Zr2Ir2Ge (C2/c)
functional: DFT (r2SCAN)
E above hull: 80 meV per atom
energy of cohesion: 6.79 eV atom⁻¹
DOS(E_F): 0.44 per eV per atom
Sommerfeld constant without mass enhancement: 5.15 mJ/(mol K²)
mass density: 12.07 g/cm^3
ΔH_f (incl. SOC): -0.884 eV atom⁻¹

HfTiNbSn (P4mm)
functional: DFT (r2SCAN)
E above hull: 55 meV per atom
energy of cohesion: 5.46 eV atom⁻¹
DOS(E_F): 0.64 per eV per atom
Sommerfeld constant without mass enhancement: 6.00 mJ/(mol K²)
mass density: 9.32 g/cm^3
ΔH_f (incl. SOC): -0.278 eV atom⁻¹

BaMg2InSi (I4mm)
functional: DFT (r2SCAN)
E above hull: 11 meV per atom
energy of cohesion: 2.91 eV atom⁻¹
DOS(E_F): 0.29 per eV per atom
Sommerfeld constant without mass enhancement: 3.40 mJ/(mol K²)
mass density: 4.08 g/cm^3

Mg2TaPd8 (C2/m)
functional: DFT (r2SCAN)
E above hull: 79 meV per atom
energy of cohesion: 4.50 eV atom⁻¹
DOS(E_F): 0.51 per eV per atom
Sommerfeld constant without mass enhancement: 13.2 mJ/(mol K²)
mass density: 10.64 g/cm^3
ΔH_f (incl. SOC): -0.485 eV atom⁻¹

dhcp Y
functional: DFT (r2SCAN)
E above hull: 31 meV per atom
energy of cohesion: 4.09 eV atom⁻¹
DOS(E_F): 1.33 per eV per atom
Sommerfeld constant without mass enhancement: 3.14 mJ/(mol K²)
mass density: 4.39 g/cm^3
lab value: Y (hcp, P63/mmc): density 4.472 g/cm³; Y (hexagonal, P63/mmc): cohesive energy 4.37 eV per atom; Y (α, P63/mmc): Sommerfeld coefficient 7.878 mJ/(mol K²)

USnSe4 (C2/m)
functional: r2SCAN+rVV10
E above hull: 90 meV per atom
energy of cohesion: 4.27 eV atom⁻¹
DOS(E_F): 0.28 per eV per atom
Sommerfeld constant without mass enhancement: 3.90 mJ/(mol K²)
mass density: 6.52 g/cm^3
ΔH_f (incl. SOC): -0.900 eV atom⁻¹

PdTe2 (Pa-3)
functional: DFT (r2SCAN)
E above hull: 43 meV per atom
energy of cohesion: 3.17 eV atom⁻¹
DOS(E_F): 0.42 per eV per atom
Sommerfeld constant without mass enhancement: 2.97 mJ/(mol K²)
mass density: 8.11 g/cm^3
ΔH_f (incl. SOC): -0.284 eV atom⁻¹
lab value: PdTe2 (Cd(OH)2 (C6) type, P-3m1): density 8.3 g/cm³ (single crystal, X-ray density); PdTe2 (P-3m1): formation enthalpy -75.75 kJ/mol, or -0.2617 eV/atom (298.15 K, solution calorimetry); PdTe2 (P-3m1): Sommerfeld coefficient 6 mJ/(mol K²) (from 0.4 to 3 K, from the normal state's heat capacity, on a single crystal)

Co2ZnGa (P4/mmm)
functional: DFT (r2SCAN)
E above hull: 57 meV per atom
energy of cohesion: 3.51 eV atom⁻¹
DOS(E_F): 0.53 per eV per atom
Sommerfeld constant without mass enhancement: 5.00 mJ/(mol K²)
mass density: 8.93 g/cm^3

SrRh2Ir (R-3m)
functional: DFT (r2SCAN)
E above hull: 89 meV per atom
energy of cohesion: 5.11 eV atom⁻¹
DOS(E_F): 1.06 per eV per atom
Sommerfeld constant without mass enhancement: 10.00 mJ/(mol K²)
mass density: 10.88 g/cm^3
ΔH_f (incl. SOC): -0.168 eV atom⁻¹

Y3RhPt2ZnSn2 (Amm2)
functional: DFT (r2SCAN)
E above hull: 28 meV per atom
energy of cohesion: 5.18 eV atom⁻¹
DOS(E_F): 0.69 per eV per atom
Sommerfeld constant without mass enhancement: 14.58 mJ/(mol K²)
mass density: 9.46 g/cm^3
ΔH_f (incl. SOC): -1.038 eV atom⁻¹

Ta5Si3N (P63/mcm)
functional: DFT (r2SCAN)
E above hull: 57 meV per atom
energy of cohesion: 7.26 eV atom⁻¹
DOS(E_F): 0.33 per eV per atom
Sommerfeld constant without mass enhancement: 7.02 mJ/(mol K²)
mass density: 12.93 g/cm^3
ΔH_f (incl. SOC): -0.749 eV atom⁻¹

Ru2Sn13 (P-1)
functional: DFT (r2SCAN)
E above hull: 166 meV per atom
energy of cohesion: 3.57 eV atom⁻¹
DOS(E_F): 0.39 per eV per atom
Sommerfeld constant without mass enhancement: 13.8 mJ/(mol K²)
mass density: 7.56 g/cm^3
ΔH_f (incl. SOC): 0.096 eV atom⁻¹

CaCrOsP2 (I-4m2)
functional: DFT (r2SCAN)
E above hull: 5 meV per atom
energy of cohesion: 4.87 eV atom⁻¹
DOS(E_F): 0.26 per eV per atom
Sommerfeld constant without mass enhancement: 3.00 mJ/(mol K²)
mass density: 7.11 g/cm^3
ΔH_f (incl. SOC): -0.764 eV atom⁻¹

Pd4Ag (Immm)
functional: DFT (r2SCAN)
E above hull: 17 meV per atom
energy of cohesion: 3.87 eV atom⁻¹
DOS(E_F): 1.18 per eV per atom
Sommerfeld constant without mass enhancement: 13.85 mJ/(mol K²)
mass density: 11.53 g/cm^3

Fr2TlAgI6 (Fm-3m)
functional: r2SCAN+rVV10
E above hull: 9 meV per atom
DOS(E_F): 0.28 per eV per atom
Sommerfeld constant without mass enhancement: 6.7 mJ/(mol K²)
mass density: 5.99 g/cm^3
ΔH_f (incl. SOC): -0.906 eV atom⁻¹

ScTi2Zn9 (R-3m)
functional: DFT (r2SCAN)
E above hull: 12 meV per atom
energy of cohesion: 2.49 eV atom⁻¹
DOS(E_F): 0.33 per eV per atom
Sommerfeld constant without mass enhancement: 9.4 mJ/(mol K²)
mass density: 6.66 g/cm^3